compound & symmetry & observed & theory & remark & result \\
\hline
MgZnTe2 & P-4m2 & - & r2SCAN+rVV10 & - & energy above the convex hull 21 meV per atom; energy of cohesion 2.89 eV per atom; mass density 4.66 g/cc; formation enthalpy with spin-orbit coupling -0.751 eV per atom \\
Br$_6$K$_2$Pu & C2/m, #12 & - & r2SCAN+U & - & energy above the convex hull 13 meV per atom; mass density 4.11 g/cc \\
Cl$_8$Na$_2$PbPu & P2/m, #10 & - & r2SCAN+U & - & energy above the convex hull 42 meV per atom; mass density 3.68 g/cc \\
CaMnO$_2$ & Fd-3m, #227 & - & r2SCAN+U & - & energy above the convex hull 24 meV per atom; mass density 4.28 g/cc \\
AgO$_9$P$_3$ & C222$_1$, #20 & - & DFT-r2SCAN & - & energy above the convex hull 70 meV per atom; energy of cohesion 4.72 eV per atom; mass density 3.60 g/cc \\
Cl$_2$Fe$_2$I$_6$In & P1, #1 & - & r2SCAN+U+rVV10 & - & energy above the convex hull 169 meV per atom; mass density 4.11 g/cc; formation enthalpy with spin-orbit coupling -0.496 eV per atom \\
Cu1 Mg1 O12 P4 & C2/c & - & DFT-r2SCAN & - & energy above the convex hull 4 meV per atom; energy of cohesion 5.24 eV per atom; mass density 3.20 g/cc \\
As$_2$GeMg & I-42d, #122 & - & DFT-r2SCAN & - & energy above the convex hull 8 meV per atom; energy of cohesion 3.19 eV per atom; mass density 4.16 g/cc \\
Cd$_3$Cl$_3$P & P-3m1, #164 & Cd3Cl3P (trigonal, P-3): density 4.4 g/cm³ (powder, measured density) & r2SCAN+rVV10 & - & energy above the convex hull 4 meV per atom; energy of cohesion 2.61 eV per atom; mass density 4.40 g/cc \\
InLa$_2$O$_6$Tl & P2$_1$/c, #14 & - & DFT-r2SCAN & - & energy above the convex hull 23 meV per atom; energy of cohesion 5.45 eV per atom; mass density 7.86 g/cc; formation enthalpy with spin-orbit coupling -2.501 eV per atom \\
Bi4Ti3O12 & I4/mmm & density 7.96 g/cm³ (tetragonal) & DFT-r2SCAN & - & energy above the convex hull 58 meV per atom; energy of cohesion 5.25 eV per atom; mass density 8.18 g/cc; formation enthalpy with spin-orbit coupling -2.127 eV per atom \\
Cl$_6$In$_2$KTb & R3, #146 & - & r2SCAN+rVV10 & 4f levels left out & energy above the convex hull 57 meV per atom; mass density 3.46 g/cc \\
Cl$_6$GeRb$_2$Zn & R-3, #148 & - & r2SCAN+rVV10 & - & energy above the convex hull 40 meV per atom; energy of cohesion 3.18 eV per atom; mass density 3.36 g/cc \\
Cl$_3$EuRb & Pnma, #62 & - & r2SCAN+rVV10 & - & energy above the convex hull 38 meV per atom; energy of cohesion 4.03 eV per atom; mass density 3.56 g/cc \\
Ce2C2Cl & C2/c & - & DFT-r2SCAN & One compound that might be among its lowest competing phases, Ce18C18Cl11 (from the Materials Project, space group P-1, with 47 atoms in its primitive cell), went uncalculated, so the energy above the hull may be too low & energy above the convex hull 0.0 meV per atom \\
Cl$_{10}$CuW$_2$ & P-1, #2 & - & r2SCAN+U+rVV10 & - & energy above the convex hull 15 meV per atom; mass density 4.14 g/cc \\
rubidium lead cerium chloride RbPb₂CeCl₈ & P2/m & - & r2SCAN+U & - & energy above the convex hull 65 meV per atom; mass density 3.74 g/cc \\
CsUSe2F & P21/m & - & r2SCAN+rVV10 & - & energy above the convex hull 0.0 meV per atom; energy of cohesion 4.84 eV per atom; mass density 5.72 g/cc; formation enthalpy with spin-orbit coupling -2.234 eV per atom \\
Rb3Li2RhF9 & P-3m1 & - & DFT-r2SCAN & - & energy above the convex hull 22 meV per atom; energy of cohesion 3.93 eV per atom; mass density 4.03 g/cc \\
AtO$_2$PbSb & Cmcm, #63 & - & DFT-r2SCAN & - & energy above the convex hull 0.0 meV per atom; mass density 8.23 g/cc; formation enthalpy with spin-orbit coupling -1.051 eV per atom \\
K$_2$Se$_3$Sn & P-1, #2 & density 3.53 g/cm³ (triclinic, single crystal, calculated from X-ray cell) & r2SCAN+rVV10 & - & energy above the convex hull 8 meV per atom; energy of cohesion 3.28 eV per atom; mass density 3.69 g/cc; formation enthalpy with spin-orbit coupling -1.043 eV per atom \\
Fr2NaInSb2 & Ibam & - & r2SCAN+rVV10 & - & energy above the convex hull 0.0 meV per atom; mass density 5.78 g/cc; formation enthalpy with spin-orbit coupling -0.619 eV per atom \\
I$_2$ORb$_4$ & I4/mmm, #139 & - & r2SCAN+rVV10 & - & energy above the convex hull 0.0 meV per atom; energy of cohesion 2.79 eV per atom; mass density 3.73 g/cc; formation enthalpy with spin-orbit coupling -1.489 eV per atom \\
C4H6BF4LiO2 & P212121 & - & r2SCAN+rVV10 & - & energy above the convex hull 111 meV per atom; energy of cohesion 4.80 eV per atom; mass density 1.74 g/cc \\
Tl4SrU3O12 & Im-3m & - & DFT-r2SCAN & - & energy above the convex hull 7 meV per atom; energy of cohesion 5.65 eV per atom; mass density 8.94 g/cc; formation enthalpy with spin-orbit coupling -2.615 eV per atom \\
Rb3Dy2ErS6 & C2/m & - & r2SCAN+rVV10 & 4f levels left out & energy above the convex hull 0.0 meV per atom; mass density 4.88 g/cc \\
CsLiMoO4 & P63 & - & DFT-r2SCAN & - & energy above the convex hull 8 meV per atom; energy of cohesion 5.07 eV per atom; mass density 3.69 g/cc \\
I$_5$LaY & P2$_1$/m, #11 & - & r2SCAN+rVV10 & - & energy above the convex hull 20 meV per atom; energy of cohesion 3.90 eV per atom; mass density 5.36 g/cc; formation enthalpy with spin-orbit coupling -1.615 eV per atom \\
Ba$_3$CoO$_5$ & I4/mcm, #140 & - & r2SCAN+U & - & energy above the convex hull 0.0 meV per atom; mass density 5.92 g/cc \\
C$_{14}$H$_{12}$S$_6$ & C2/c, #15 & - & r2SCAN+rVV10 & - & energy above the convex hull 170 meV per atom; energy of cohesion 4.78 eV per atom; mass density 1.64 g/cc \\
Ca$_4$GeN$_4$ & P-1, #2 & - & DFT-r2SCAN & - & energy above the convex hull 16 meV per atom; energy of cohesion 4.46 eV per atom; mass density 3.51 g/cc \\
AgMg$_2$S$_4$Tl & I-42m, #121 & - & DFT-r2SCAN & - & energy above the convex hull 30 meV per atom; energy of cohesion 3.45 eV per atom; mass density 4.21 g/cc; formation enthalpy with spin-orbit coupling -0.921 eV per atom \\